| compound | space group | case | method | remark | result | lab value |
|---|---|---|---|---|---|---|
| LaVS3 | Pnma | - | r²SCAN | - | energy above the convex hull 0.0 meV atom⁻¹; cohesion energy 5.37 eV per atom; calculated density 4.77 g cm⁻³ | - |
| La-terminated X1 oxyorthosilicate-structured lanthanum oxyorthosilicate (010)–silver (001) interface | - | - | r2SCAN+rVV10 with HSE06 band edges | - | φBn 2.76 eV | - |
| Ba2SrTeO6 | R-3 | holes | HSE06+SOC | - | Seebeck coefficient S at T = 300 K and doping concentration 1e+18 cm⁻³ 776 μV K⁻¹; Seebeck coefficient S at T = 300 K and doping concentration 1e+19 cm⁻³ 578 μV K⁻¹; Seebeck coefficient S at T = 300 K and doping concentration 1e+20 cm⁻³ 381 μV K⁻¹; Seebeck coefficient S at T = 300 K and doping concentration 1e+21 cm⁻³ 190 μV K⁻¹ | - |
| orthorhombic YGeSbO5 | #61 | - | HSE | - | calculated bandgap 4.49 eV | - |
| tetragonal PtAl5 | #140 | - | GGA-PBEsol | - | cell volume per atom 16.7 Å^3/atom | - |
| monolayer MoSi2N4 contacted by gold (100) | - | - | r2SCAN+rVV10 with HSE06 band edges | this method failed a lab check: a barrier's change between two contacts, against spectra | φBn 0.88 eV; φBp 1.497 eV | - |
| orthorhombic BiMnS2Cl | #62 | at a temperature of 300 K | r²SCAN | - | a-axis lattice thermal conductivity 1.2 W/m·K; κL along b 2.0 W/m·K; LTC along the c-axis 0.92 W/m·K | - |
| orthorhombic Mn3Al2Si4 | #63 | - | r²SCAN | - | shear modulus G 117 GPa; E 271 GPa | - |
| cubic Li15Au4 | #220 | - | r²SCAN | - | incompressibility 30 GPa | - |
| Rb3Ce3ThSe8 | R-3m | - | r2SCAN+rVV10 shifted to the HSE06 gap | - | refractive index at 589 nm (E ⊥ c) 2.16; refractive index along the c axis at 589 nm 2.01 | - |
| triclinic C14H15F6IrO | #2 | - | r2SCAN+rVV10 | - | size of the O NMR quadrupolar coupling CQ 0.817 MHz; highest-frequency O NQR line 0.227 MHz | - |
| TmFeO3 | Pnma | - | r2SCAN+D3 | - | cell volume per atom 10.8 Å^3/atom | volume 11.10 Å³/atom (diffraction) |
| orthorhombic Pd6Au5Ge | #71 | - | r²SCAN | - | cell volume per atom 16.0 Å^3/atom | - |
| monoclinic CoRuF5 | #15 | - | r2SCAN+U | - | energy above the convex hull 75 meV atom⁻¹; calculated density 4.65 g cm⁻³ | - |
| orthorhombic CdC10N2H8I2 | #65 | - | r2SCAN+rVV10 shifted to the HSE06 gap | - | calculated onset energy in excess of the band gap Eg 0.53 eV; lowest photon energy with direct absorption coefficient α_dir ≥ 10 μm⁻¹ 4.31 eV; α_direct at λ = 589 nm 0.00 per μm; ideal PCE at 0.5 μm absorber thickness (direct transitions only) 2.8 % | - |
| triclinic Zn2Mn(AsO4)2 | #2 | - | r2SCAN+U | - | largest spin magnetic moment in an atom-centered sphere 4.14 Bohr magnetons | - |
| β-MgAgSb | - | under biaxial strain of +0.75% in the (100) plane | SCAN | - | cell volume per atom 22.1 Å^3/atom | unstrained MgAgSb (I-4c2): volume 22.27 Å³/atom (diffraction) |
| tetragonal Mg2HgCdS4 | #121 | - | HSE | - | ω_max(Γ) in HSE06 without LO-TO splitting 339 cm⁻¹; HSE06 integrated intensity of the strongest infrared band 882 km/mol per formula unit; ΣI_IR/V (all modes, HSE06) 14.35 km/mol per Å³; fraction of the total IR intensity in the strongest line (HSE06) 32 % | - |
| cubic MgAlBr6 | #225 | - | r²SCAN | - | formation energy -1.12 eV per atom | - |
| rhombohedral La6UO12 | #148 | - | r²SCAN | - | phonon free energy at 50 K 51 meV atom⁻¹; phonon free energy at 100 K 48 meV atom⁻¹; phonon free energy at 200 K 36 meV atom⁻¹; phonon free energy at 298 K 15 meV atom⁻¹; phonon free energy at 600 K -88 meV atom⁻¹; phonon free energy at 1000 K -283 meV atom⁻¹ | - |
| collinsite (Ca2Mg(PO4)2·2H2O) | - | - | r²SCAN | - | phonon free energy at 50 K 134 meV atom⁻¹; phonon free energy at 100 K 133 meV atom⁻¹; phonon free energy at 200 K 127 meV atom⁻¹; phonon free energy at 298 K 116 meV atom⁻¹; phonon free energy at 600 K 54 meV atom⁻¹; phonon free energy at 1000 K -75 meV atom⁻¹ | - |
| I41/amd YSi2(001) on P21/m ZrSe3(001) | - | - | r2SCAN+rVV10 | this method failed a lab check: work of separation | work of separation 0.58 J/m² | - |
| tetragonal Ga5P3As2 | #119 | - | GGA-PBEsol | without LO-TO splitting | highest Γ-point phonon frequency 370 cm⁻¹ | - |
| CuNi2F6 | P42/mnm | - | r2SCAN+U | - | energy above the convex hull 13 meV atom⁻¹; calculated density 4.89 g cm⁻³ | - |
| tetragonal Ba2NiCuN | #123 | - | r²SCAN | - | intensity reflection coefficient at 450 nm 41 %; intensity reflection coefficient at 550 nm 42 %; intensity reflection coefficient at 633 nm 41 %; intensity reflection coefficient at 650 nm 41 % | - |
| tetragonal TiAgAl2 | #123 | - | r²SCAN | - | density of states at the Fermi level 0.45 per eV per atom | - |
| rhombohedral Rb4Y3SbS8 | #166 | - | r2SCAN+rVV10 | - | hole eff. mass (ab plane) 0.86 m_0; c-axis hole effective mass 11 m_0 | - |
| hexagonal Ta6FeAl2 | #189 | - | MACE-MPA-0 (machine-learned potential) | - | cell volume per atom 16.5 Å^3/atom | - |
| α-HfSb2 (010) surface | - | film thickness 11.2 Å | GGA-PBEsol | - | surface energy per unit area 1.01 J/m² | - |
| cubic BAs | #216 | - | r2SCAN+U+rVV10 | - | calculated density 5.23 g cm⁻³; formation energy ΔEcp relative to the most competing phases 7 meV atom⁻¹ | density 5.22 g/cm³ (zincblende, 300 K) |
| perovskite CaZrS3 | Pnma | S vacancy, site 4c at 0.46 0.25 0.63 | HSE | further charges may be stable | (2+/1+) thermodynamic transition level above the valence band edge 2.01 eV; (2+/1+) thermodynamic transition level below the conduction band edge 0.01 eV; (1+/0) thermodynamic transition level above the valence band edge 2.03 eV; (1+/0) thermodynamic transition level below the conduction band edge 0.00 eV | - |
| triclinic Li2W2O7 | #2 | holes | HSE06+SOC | The holes are so heavy that they may hop rather than move in bands, which the calculation assumes | Seebeck coefficient S at T = 300 K and doping concentration 1e+18 cm⁻³ 751 μV K⁻¹; Seebeck coefficient S at T = 300 K and doping concentration 1e+19 cm⁻³ 552 μV K⁻¹; Seebeck coefficient S at T = 300 K and doping concentration 1e+20 cm⁻³ 354 μV K⁻¹; Seebeck coefficient S at T = 300 K and doping concentration 1e+21 cm⁻³ 155 μV K⁻¹ | - |